Crystal  Symmetry  Case  Functional  Computed Eg^dir [eV]  experiment
Sr3SiH2  Cmcm  -  HSE  0.815  -
K2LiGaF6  Fm-3m  at 5 GPa  PBEsol+D3(BJ)  6.715  -
ferroelectric orthorhombic ZrO2  -  -  rVV10  4.001  ZrO2 (monoclinic, P21/c): smallest direct gap 5.3 eV (electron energy loss spectroscopy)
B1 BaO  -  at 1 GPa  HSE  3.234  BaO (NaCl type, Fm-3m) at ambient pressure: smallest direct gap 3.98 eV (single crystal, 2 K, direct gap at X point)